First-principles data

AlNiSrGe2 (#107)
functional: MACE-MPA-0 (machine-learned potential)
frequency of the lowest Γ-point optical mode (negative values denote imaginary frequencies): 96.73 cm⁻¹

IrZnH6 (#148)
functional: SevenNet-l3i5 (machine-learned potential)
remark: doubtful: it relaxed to a cell whose proportions differ from the given one's by over 8%
frequency of the lowest Γ-point optical mode (negative values denote imaginary frequencies): 32.23 cm⁻¹

V3HfCN3 (#38)
functional: SevenNet-l3i5 (machine-learned potential)
frequency of the lowest Γ-point optical mode (negative values denote imaginary frequencies): 64.98 cm⁻¹

Al4Pt3Co (#146), at 6 GPa
functional: PET-OMat-S (machine-learned potential)
frequency of the lowest Γ-point optical mode (negative values denote imaginary frequencies): 99.33 cm⁻¹

tetradymite-type Bi2Se2Te, at 3 GPa
functional: r2SCAN+D3(BJ)
frequency of the lowest Γ-point optical mode (negative values denote imaginary frequencies): 47.71 cm⁻¹
average κ_L at room temperature: 2.769 W/m·K
phonon thermal conductivity perpendicular to the c-axis at room temperature: 3.078 W/m·K
κ_ph ∥ c at room temperature: 2.150 W/m·K
average lattice thermal conductivity of the isotopically pure crystal at room temperature: 2.788 W/m·K
experiment: Bi2Se2Te (R-3m): thermal conductivity = 1.45 W/(m K) (total, n-type), thermal conductivity = 1.45 W/(m K) (n-type)

Al3Ru2 (#139), -1% [100] uniaxial strain
functional: HSE
frequency of the lowest Γ-point optical mode (negative values denote imaginary frequencies): 150.0 cm⁻¹

akimotoite (MgSiO3) (R-3), -0.75% uniaxial strain along [1-100]
functional: GGA-PBEsol
frequency of the lowest Γ-point optical mode (negative values denote imaginary frequencies): 280.2 cm⁻¹
mean clamped-ion dielectric constant: 3.200
static refractive index n(0) averaged over directions: 1.789
experiment: unstrained MgSiO3 (Pbca): electronic permittivity = 2.66 (along c, 60 K, polarised infrared reflectance); unstrained MgSiO3 (clinoenstatite, P21/c): refractive index = 1.654 (at 589 nm)

Al2ZnAuY (#107)
functional: r²SCAN
frequency of the lowest Γ-point optical mode (negative values denote imaginary frequencies): 88.12 cm⁻¹

Ga3InP2As2 (#156), at 4 GPa
functional: vdW-DF2
frequency of the lowest Γ-point optical mode (negative values denote imaginary frequencies): 40.47 cm⁻¹

NiPtO4 (#10)
functional: r2SCAN+D3(BJ)
frequency of the lowest Γ-point optical mode (negative values denote imaginary frequencies): 199.0 cm⁻¹

GaBAsSb (Pmm2)
functional: GGA-PBEsol
remark: metallic, and in good metals electrons carry most of the heat; the lattice part leaves out scattering by electrons, so may be too high
frequency of the lowest Γ-point optical mode (negative values denote imaginary frequencies): 62.47 cm⁻¹
average κ_L at room temperature: 35.49 W/m·K
average lattice thermal conductivity of the isotopically pure crystal at room temperature: 36.65 W/m·K

SnGaZr4C2 (#187)
functional: HSE
frequency of the lowest Γ-point optical mode (negative values denote imaginary frequencies): 70.93 cm⁻¹

tetrachloroplumbane (#121), at 3 GPa
functional: PET-OMat-S+D3(BJ) (machine-learned potential)
frequency of the lowest Γ-point optical mode (negative values denote imaginary frequencies): 67.23 cm⁻¹

BiCdRbI6 (#149), at 4.5 GPa
functional: r²SCAN
frequency of the lowest Γ-point optical mode (negative values denote imaginary frequencies): -30.40 cm⁻¹
mean clamped-ion dielectric constant: 4.972
static refractive index n(0) averaged over directions: 2.230
birefringence (n_e − n_o): -0.111

MgRaPH (#156)
functional: r2SCAN+D3(BJ)
frequency of the lowest Γ-point optical mode (negative values denote imaginary frequencies): 125.3 cm⁻¹
mean clamped-ion dielectric constant: 6.714
static refractive index n(0) averaged over directions: 2.591
birefringence (n_e − n_o): -0.070

Ga2In2As3Sb (#156)
functional: PET-OMat-S (machine-learned potential)
frequency of the lowest Γ-point optical mode (negative values denote imaginary frequencies): 31.45 cm⁻¹

SnCsFBr2 (#11), at 6 GPa
functional: HSE03+SOC
frequency of the lowest Γ-point optical mode (negative values denote imaginary frequencies): 47.53 cm⁻¹

L12 Mn3Ge (Pm-3m), +1.2% uniaxial strain along [001]
functional: GGA-PBEsol
frequency of the lowest Γ-point optical mode (negative values denote imaginary frequencies): 183.4 cm⁻¹

RhZrLu2 (#123)
functional: PET-OMat-S (machine-learned potential)
frequency of the lowest Γ-point optical mode (negative values denote imaginary frequencies): 65.44 cm⁻¹

Zn5S2Te3 (I-4m2)
functional: r²SCAN
frequency of the lowest Γ-point optical mode (negative values denote imaginary frequencies): 46.17 cm⁻¹
mean clamped-ion dielectric constant: 7.025
static refractive index n(0) averaged over directions: 2.651

Zn2HgSeTe2 (#44), -0.5% [010] uniaxial strain
functional: r²SCAN
frequency of the lowest Γ-point optical mode (negative values denote imaginary frequencies): 26.87 cm⁻¹

NiPtHf2Ge2 (#160)
functional: HSE
frequency of the lowest Γ-point optical mode (negative values denote imaginary frequencies): 89.03 cm⁻¹

AlBiSb2S6 (#160)
functional: rVV10
frequency of the lowest Γ-point optical mode (negative values denote imaginary frequencies): 13.36 cm⁻¹

In3AlS6 (Cm)
functional: HSE06+D3
frequency of the lowest Γ-point optical mode (negative values denote imaginary frequencies): -44.03 cm⁻¹